Calculated properties

Q: What does GW (G0W0@r2SCAN) give for NbO2 [I41/a]?
A: The theoretical energy band gap is 1.0 eV.
In the lab, NbO2 (distorted rutile (tetragonal), I41/a) shows a band gap of 0.76 eV (film, 300 K, spectroscopic ellipsometry and absorption spectroscopy).

Q: What does PBEsol give for SrCuSb [P63/mmc] (on the lattice of CaCuSb)?
A: The theoretical energy band gap is 0.0 eV.

Q: What does HSE06 give for Bi4SnS7 [P21/m]?
A: The theoretical energy band gap is 1.2 eV.

Q: What does vdW-DF2 give for Sr3Mg2P4 [C2/m] (+1% biaxial strain in the (100) plane)?
A: The theoretical energy band gap is 0.0 eV.

Task: estimate the DD-r2SCANH with spin-orbit coupling result for NaMo3Se3 [P63/m].
Answer: theoretical energy band gap 0.2 eV

Q: What does PBEsol+D3(BJ) give for CsO2F2 [C2/m]?
A: The theoretical energy band gap is 0.0 eV.

Task: estimate the HSE06 result for Ge4Sb2Te7 [R-3m].
Answer: theoretical energy band gap 0.5 eV

Q: What does HSE06 give for Fe(PO4)F [C2/c]?
A: The theoretical energy band gap is 0.5 eV.

Task: estimate the r2SCAN+rVV10 result for C14H20N2O3S [P-1].
Answer: theoretical energy band gap 3.1 eV

Task: estimate the r2SCAN result for AgInBi [R3m].
Answer: theoretical energy band gap 0.0 eV

Task: estimate the r2SCAN-L result for CoNiCuAl2 [P3m1] (+3% shear strain between [0001] and [1-100]).
Answer: theoretical energy band gap 0.0 eV

Q: What does HSE06 give for YAu5 [P4/mmm]?
A: The theoretical energy band gap is 0.0 eV.